Computed values

Crystal	Space group	System	expt.	Theory	Remark	net spin moment [μB per atom]
BiCaSr₂O₆	R3̄, rhombohedral	-	-	r2SCAN meta-GGA	-	0.10
AlIn₂Ti₅	I4/mmm, tetragonal	-	-	r²SCAN+rVV10	the magnetic order is undecided	0.00
Nb₂Fe₄O₉	Cc, monoclinic	-	-	r²SCAN+U	-	0.00
Tl₂Te₃O₇	P1̄, triclinic	-	-	r²SCANh	-	0.00
L12 Pd₃Fe	-	-	saturation moment per atom = 1 μB (Cu3Au type, approximate value)	PBE0	-	1.16
VCe₃O₆	P2₁/c, monoclinic	-	-	r²SCAN+U	-	0.50
1T-vanadium ditelluride	P3̄m1, trigonal	-	-	HSE12s	-	0.55
L10 FeNi	-	+1.2% shear deformation between [001] and [100]	unstrained Fe0.5Ni0.5 (alloy, Fm-3m): saturation moment per atom = 1.65 μB (magnetisation)	TPSS	-	1.63